crystal  space group  system  expt.  method  result
LaGaBi<sub>2</sub>  P6/mmm, hexagonal  -  -  r²SCAN+rVV10  width of the hyperbolic region 0.00 eV; average interband ε₂ between 800 and 2500 nm 36
TiPt4Cu  F-43m  -  -  PBEsol  atomic volume 16.0 Å3/atom
B<sub>5</sub>H<sub>9</sub>  I4mm, tetragonal  -  -  r²SCAN+rVV10  average QTAIM charge of B 1.08 e; average QTAIM charge of H -0.60 e
Sc<sub>4</sub>Rh<sub>2</sub>PdCu  R-3m, rhombohedral  -  -  r2SCAN  450 nm reflectance 31 %; 550 nm reflectance 47 %; 633 nm reflectance 52 %; 650 nm reflectance 53 %
Bi<sub>2</sub>GaO<sub>5</sub>  C2/c, monoclinic  (001) surface, Bi-terminated, with O beneath  -  r2SCAN  shift of the outer Bi atoms toward the vacuum, relative to the slab midplane -0.46 Å
PdCuZnIn  F-43m, cubic  -  -  r2SCAN  In 5s orbital occupancy per atom 1.3; mean energy of the filled indium 5s states measured from the Fermi level -6.68 eV; In 5p orbital occupancy per atom 2.8; mean energy of the filled indium 5p states measured from the Fermi level -3.64 eV
Ba2MgBiSb  Cmc21  Ba vacancy, site 4a at 0 0.03 0  -  r²SCAN+rVV10 with HSE06 band edges  ZPL of the conduction-band-to-defect transition (initial charge state -1) 0.92 eV
Sr2Mg3Ir2  C2/m  -  -  r2SCAN  intraband plasma frequency 3.26 eV; rms electron group velocity at E<sub>F</sub> 4.81 ×10⁵ m/s; resistivity–mean free path product (ρλ) 23.6 ×10⁻¹⁶ Ω m²; ω<sub>p</sub>,min 2.82 eV; Drude plasma energy (maximum over directions) 3.60 eV; ρ × λ (best axis) 20.5 ×10⁻¹⁶ Ω m²
Pd6Au2CdAg3  I4mm  -  -  PBEsol  density of states within about 0.4 eV of the Fermi energy 0.597 states/eV per atom; Hill-averaged shear modulus G<sub>H</sub> 44.66 GPa; E<sub>VRH</sub> 122.8 GPa; C11 201.1 GPa; C12 130.5 GPa; C13 154.3 GPa
shandite-type Ni3Pb2Se2  R-3m  -  volume = 18.59 Å³/atom (diffraction)  r2SCAN  atomic volume 18.9 Å3/atom
NbSe2Br2  P-1  -  -  HSE06  calculated direct band gap 1.91 eV
LaFeRu  Imma  -  -  r2SCAN  density of states at the Fermi level 0.64 per eV per atom